rhombohedral Ag$_3$AuSe$_2$ [#155] by DFT (r2SCAN) → energy above the convex hull 34 meV/atom, E$_{coh}$ 2.96 eV atom⁻¹, ρ$_{calc}$ 8.42 g cm⁻³, ΔH$_f$ (incl. SOC) -0.107 eV atom⁻¹ [measured: Ag3AuSe2 (I4132): formation enthalpy -77.17 kJ/mol (powder, 298.15 K, EMF of solid-state galvanic cells); Ag3AuSe2 (fischesserite, I4132): density 9.05 g/cm³ (calculated from X-ray cell)]
triclinic Bi$_2$MnF$_{12}$ [#1] by r²SCAN+U → energy above the convex hull 28 meV/atom, ρ$_{calc}$ 5.79 g cm⁻³, ΔH$_f$ (incl. SOC) -2.193 eV atom⁻¹
rhombohedral CuSb$_3$(PO$_4$)$_6$ [#146] by DFT (r2SCAN) → energy above the convex hull 0.0 meV/atom, E$_{coh}$ 4.89 eV atom⁻¹, ρ$_{calc}$ 3.80 g cm⁻³, ΔH$_f$ (incl. SOC) -1.946 eV atom⁻¹
CuPdF5 [P1] by r²SCAN+U+rVV10 → energy above the convex hull 101 meV/atom, ρ$_{calc}$ 5.23 g cm⁻³